Experimental results

composition & method & unit cell volume \\
\hline
NdSF (P4/nmm, 6 atoms per cell, single crystal, 293 K, single-crystal X-ray diffraction) & experiment & 107.3 Å³, or 17.88 Å³ per atom \\
Rb2MnF6 (Fm-3m, 36 atoms per cell, diffraction) & experiment & 599.1 Å³, or 16.64 Å³ per atom \\
Ce2Cu2Mg (P4/mbm, 10 atoms per cell, X-ray diffraction) & experiment & 240.1 Å³, or 24.01 Å³ per atom \\
CsCdAsSe3 (P21/c, 24 atoms per cell, 296 K, diffraction) & experiment & 771.6 Å³, or 32.15 Å³ per atom \\
CuBiMg (cubic, F-43m, Z = 4) & experiment & 246.4 Å³, or 20.53 Å³ per atom \\
RbInI4 (R3c, hexagonal axes, 108 atoms per cell, diffraction) & experiment & 5098 Å³, or 47.20 Å³ per atom \\
TaB2 (AlB2 type, P6/mmm, 3 atoms per cell) & experiment & 26.94 Å³, or 8.98 Å³ per atom \\
Pu5Si3 (I4/mcm, Z = 4, X-ray diffraction) & experiment & 708.4 Å³, or 22.14 Å³ per atom \\
RuSc (CsCl type, Pm-3m, 2 atoms per cell) & experiment & 32.86 Å³, or 16.43 Å³ per atom \\
Zr2InC (MAX phase, P63/mmc, 8 atoms per cell) & experiment & 144 Å³, or 18.01 Å³ per atom \\
TaB (Cmcm, 8 atoms per cell, polycrystal, X-ray diffraction) & experiment & 89.58 Å³, or 11.20 Å³ per atom \\
Fe2Si (P-3m1, 6 atoms per cell, single crystal, single-crystal X-ray diffraction) & experiment & 69.48 Å³, or 11.58 Å³ per atom \\
BaMnSbF (tetragonal ZrCuSiAs-type, P4/nmm, 8 atoms per cell, 4 K, neutron powder diffraction) & experiment & 195 Å³, or 24.38 Å³ per atom \\
NbSiPt (Pnma, 12 atoms per cell, diffraction) & experiment & 180 Å³, or 15.00 Å³ per atom \\
Y6WO12 (R-3, hexagonal axes, Z = 3, diffraction) & experiment & 766.5 Å³, or 13.45 Å³ per atom \\
MgLa (CsCl type, Pm-3m, 2 atoms per cell) & experiment & 62.57 Å³, or 31.29 Å³ per atom \\
SrCdPt (Pnma, 12 atoms per cell, 298 K, diffraction) & experiment & 293 Å³, or 24.41 Å³ per atom \\
YbNiO3 (P21/c, 20 atoms per cell, diffraction) & experiment & 207.1 Å³, or 10.35 Å³ per atom \\
Ba2FeBiS5 (Pnma, 36 atoms per cell, 293 K, diffraction) & experiment & 954.7 Å³, or 26.52 Å³ per atom \\
FeSi (FeSi type, P213, Z = 4) & experiment & 90.34 Å³, or 11.29 Å³ per atom \\
BP (zinc blende, F-43m, 8 atoms per cell, single crystal, X-ray diffraction) & experiment & 93.21 Å³, or 11.65 Å³ per atom \\
MgP4Rh6 (P-6m2, Z = 1, diffraction) & experiment & 150.6 Å³, or 13.69 Å³ per atom \\
LiEuPSe4 (Ama2, Z = 4, crystal structure refinement) & experiment & 714 Å³, or 25.50 Å³ per atom \\
K2HgH2Cl4O (Pbam, 40 atoms per cell, diffraction) & experiment & 855 Å³, or 21.38 Å³ per atom \\
Li5Ca7Sn11 (Cmcm, 92 atoms per cell, 293 K, diffraction) & experiment & 2517 Å³, or 27.36 Å³ per atom \\
LuRh (Pm-3m, Z = 1, diffraction) & experiment & 37.06 Å³, or 18.53 Å³ per atom \\
Zr3Cu4Si2 (P-62m, Z = 1, diffraction) & experiment & 139.9 Å³, or 15.55 Å³ per atom \\
Nb (bcc, Im-3m, 2 atoms per cell, 298 K) & experiment & 35.61 Å³, or 17.81 Å³ per atom \\
LuNi4Sn (F-43m, Z = 4, diffraction) & experiment & 340.2 Å³, or 14.18 Å³ per atom \\
NdMn2Si2 (ThCr2Si2 type, I4/mmm, Z = 2, powder, X-ray diffraction) & experiment & 169.9 Å³, or 16.99 Å³ per atom \\
SrB4O7 (Pmn21, Z = 2, diffraction) & experiment & 201 Å³, or 8.37 Å³ per atom \\
CdMg(CO3)2 (dolomite type, R-3, hexagonal axes, Z = 3) & experiment & 309.1 Å³, or 10.30 Å³ per atom \\